Computed values

tetragonal MoCr4 (#87) by r²SCAN -> magnetic moment 0.00 Bohr magnetons per atom
tetragonal SrB4O7 (#92) by HSE06 -> magnetic moment 0.00 Bohr magnetons per atom
monoclinic TlIn5Se7 (#11) by r²SCAN+rVV10 -> magnetic moment 0.00 Bohr magnetons per atom
monoclinic Sr6ScRu2O12 (#12) by r²SCAN -> magnetic moment 0.24 Bohr magnetons per atom
orthorhombic AgF2 (#64) by r²SCAN -> magnetic moment 0.00 Bohr magnetons per atom
MgIn2Ga (P4/mmm) by r²SCAN -> magnetic moment 0.00 Bohr magnetons per atom
PdTi11O24 (P2) by r²SCAN+U -> magnetic moment 0.00 Bohr magnetons per atom
rhombohedral Zr2Co3Ru (#166) by r²SCAN -> magnetic moment 0.64 Bohr magnetons per atom
monoclinic CoV2Te6 (#12) by r²SCAN+rVV10 -> magnetic moment 0.00 Bohr magnetons per atom
orthorhombic Co2Ge (#62), spins ferromagnetic by r²SCAN -> magnetic moment 0.56 Bohr magnetons per atom
cubic CaPd3Rh4O12 (#204) by r²SCAN -> magnetic moment 0.11 Bohr magnetons per atom
trigonal EuAl2Ge2 (#164) by r²SCAN -> magnetic moment 1.39 Bohr magnetons per atom [experiment: saturation moment per atom 1.4 μB (trigonal CaAl2Si2-type, single crystal, 2 K, isothermal magnetization)]
monoclinic CdSi12O24 (#6) by r²SCAN -> magnetic moment 0.00 Bohr magnetons per atom
rhombohedral Ca2AgOsO6 (#146) by r²SCAN -> magnetic moment 0.10 Bohr magnetons per atom
monoclinic Li2NiP2O7 (#4) by r²SCAN+U -> magnetic moment 0.00 Bohr magnetons per atom
cubic CeIn3 (#221) by r²SCAN -> magnetic moment 0.00 Bohr magnetons per atom
cubic In12Ga4BiP15 (#217) by r²SCAN -> magnetic moment 0.00 Bohr magnetons per atom
rhombohedral ordered In0.5Al0.5F3 (#148) by r²SCAN -> magnetic moment 0.00 Bohr magnetons per atom
MoCo2Ru (Pmm2) by r²SCAN -> magnetic moment 0.00 Bohr magnetons per atom
orthorhombic MgScMoO4 (#74) by r²SCAN+U -> magnetic moment 0.00 Bohr magnetons per atom
tetragonal Ca2NiN2 (#139), +3.6% shear strain between [001] and [110] by mBEEF -> magnetic moment 0.00 Bohr magnetons per atom
rhombohedral Mg2Co3Ga (#166) by HSE06 -> magnetic moment 0.98 Bohr magnetons per atom
monoclinic Cu3Se2Cl2 (#10) by r²SCAN -> magnetic moment 0.05 Bohr magnetons per atom
rhombohedral TiIn2AlO6 (#146), +2% biaxial strain in the (0001) plane by WC -> magnetic moment 0.07 Bohr magnetons per atom
Ti2WMoCo8 (P3m1), at 3 GPa by PBEsol -> magnetic moment 0.38 Bohr magnetons per atom
tetragonal Ti2NbSn (#131) by TM -> magnetic moment 0.19 Bohr magnetons per atom
monoclinic CuGa2(SeO3)4 (#14) by r²SCAN+U+rVV10 -> magnetic moment 0.00 Bohr magnetons per atom
GdTaSbO (P4/nmm) by HSE06 -> magnetic moment 1.69 Bohr magnetons per atom
tetragonal W5Be4B4 (#139) by r²SCAN -> magnetic moment 0.00 Bohr magnetons per atom
TlAg2TcBr8 (P-1) by r²SCAN+rVV10 -> magnetic moment 0.00 Bohr magnetons per atom
triclinic Cu2ZnSiTe2S2 (#1) by HSE06+D3 -> magnetic moment 0.00 Bohr magnetons per atom
monoclinic Mg5Zn4O9 (#12) by r²SCAN -> magnetic moment 0.00 Bohr magnetons per atom